{"formula": "SrMgSi", "sg": "Pnma", "case": "(001) face, Sr termination above Si, from the bulk band edges", "xc": "DFT-r2SCAN", "VBM depth below vacuum [eV]": 2.11}
{"formula": "Cu₄Al₂InBS₈", "sg": "C2", "xc": "DFT-PBEsol", "V/N [Å3/atom]": 17.6}
{"formula": "CaFe₃Si₄O₁₂", "sg": "C2", "xc": "DFT-HSE06", "largest magnitude of the magnetisation integrated over one Fe-centred atomic sphere [Bohr magnetons]": 3.51}
{"formula": "BaBiAlSe4", "sg": "P21/m", "xc": "DFT-HSE06", "calculated direct band gap [eV]": 2.23, "calculated energy gap including spin-orbit interaction [eV]": 1.66, "calculated min. direct gap (incl. SOC) [eV]": 1.78}
{"formula": "Y₃Pt₂AuIn₃", "sg": "P-62m", "xc": "DFT-r2SCAN", "L*": 79, "CIELAB a*": -3, "color parameter b*": 6, "chroma C*": 7}
{"formula": "C₁₈H₁₃Br₃N₂O", "sg": "P-1", "xc": "r2SCAN with spin–orbit coupling", "band gap Eg including spin-orbit coupling (r2SCAN) [eV]": 2.52}
{"formula": "KTa₃O₈", "sg": "Cmcm", "xc": "DFT-r2SCAN", "ΔHf [eV/atom]": -3.00}
{"formula": "Sr3SiO5", "sg": "I4/mcm", "xc": "DFT-r2SCAN", "low-frequency dielectric constant": 18.9}
{"formula": "MgTe", "sg": "P4/nmm", "xc": "MACE-MPA-0+D3(BJ) (machine-learned potential)", "remark": "doubtful: it relaxed to a cell whose proportions differ from the given one's by over 8%", "V/N [Å3/atom]": 29.3, "measured": "MgTe (P63mc): volume 33.00 Å³/atom (diffraction)"}
{"formula": "CaLaIr₃Rh", "sg": "R-3m", "xc": "DFT-r2SCAN", "ΔHf [eV/atom]": -0.66}
{"formula": "TaPt₃", "sg": "P2₁/m", "xc": "HSEsol", "lattice parameter along the a axis [angstrom]": 4.853, "b-axis lattice constant [angstrom]": 5.509, "unit-cell parameter c [angstrom]": 9.235, "β angle [deg]": 100.72}
{"formula": "Rb₂HgSnTe₄", "sg": "I-42m", "xc": "HSE06 with spin–orbit coupling", "Seebeck tensor component Saa at 600 K without doping [uV/K]": -511, "Seebeck tensor component Saa at 900 K without doping [uV/K]": -359, "intrinsic Scc(600 K) [uV/K]": -429, "intrinsic Scc(900 K) [uV/K]": -280}